DFT results

When SrMnCuP2 (I-4m2) is calculated with DFT (PBEsol) (remark: not the ground state), the density ρ is 5.168 g/cm³, the mean nearest-neighbour (NN) spacing is 2.484 Å, the unit-cell parameter a is 3.873 Å, the c-axis length is 11.48 Å and the mean distance between the copper site and the 4 closest atoms is 2.311 Å.
We ran r2SCAN+rVV10 on K5CuO2Se (P4/mmm) and found that its mean atomic volume is 27 A^3/atom.
We ran r2SCAN+rVV10 on ordered Ba0.25Sr0.75Cl2 (I4/mmm) and found that its effective hole mass parallel to the ab plane is 1.2 m_e and its m*_h,∥c is 1.2 m_e.
When the (102) face of Ba2Si3O8 (P21) (outermost layer 2 Ba, subsurface 2 O and 2 O) is calculated with r2SCAN meta-GGA, the out-of-plane displacement of outer barium atoms (positive away from the slab centre) is -0.44 Å.
When Ag substituting for Pd in BaSr3Pd (Pm-3m) (25% Ag) is calculated with r2SCAN meta-GGA, the density of states within about 0.4 eV of the Fermi energy is 0.845 states/eV per atom.
We ran r2SCAN+U on SrLa2CoO6 (Cmcm) and found that its enthalpy of formation is -2.8 eV per atom.
We ran r2SCAN meta-GGA on La2Au4ZnAl3 (P-4m2) and found that its density of states at the Fermi energy including spin-orbit interaction is 0.57 per eV per atom.
We ran MACE-MPA-0 (machine-learned potential) on LuMnAl (Imma) and found that its bulk modulus K is 79 GPa.
When ReCl2F6 (Pc) is calculated with r2SCAN+rVV10, the ΔE_hull is 25 meV per atom, the cohesion energy is 3.62 eV per atom, the density ρ is 3.85 g/cm³ and the formation energy E_f calculated with spin–orbit coupling (SOC) is -1.851 eV per atom.
We ran r2SCAN meta-GGA on Sc11Fe4 (Fm-3m) and found that its mean atoms-in-molecules (AIM) basin volume for Sc is 14.3 Å^3 and its mean atoms-in-molecules (AIM) basin volume for Fe is 35.7 Å^3.
As measured, ZrO2 (monoclinic, P21/c) has a smallest direct gap of 5.3 eV (electron energy loss spectroscopy). As measured, ZrO2 (phase not stated) has a band gap of 5.8 eV and a density of 6.1 g/cm³ (ceramic, hot isostatically pressed). When ZrO2 (Pca21) is calculated with HSEsol, the computed minimum direct energy gap is 5.68 eV, the computed band gap including spin-orbit coupling is 5.51 eV, the density ρ is 6.17 g/cm³ and the E_compound − E_competing phases is 16 meV per atom.
We ran r2SCAN+D3(BJ) on HfTi2Se6 (P-31m) (P-31m order with 33% unlike pairs) and found that its density of states within about 0.4 eV of the Fermi energy is 0.237 states/eV per atom and its energy per atom referenced to the P-31m-ordered phase with 67% unlike pairs is 1.665 meV per atom.